Tables give the first ionization energy of francium as 4.07 eV. The element Cm has a first ionization energy of 5.99 eV. The first ionization energy of the selenium atom is 9.75 eV. The first ionization energy of iron is 7.90 eV.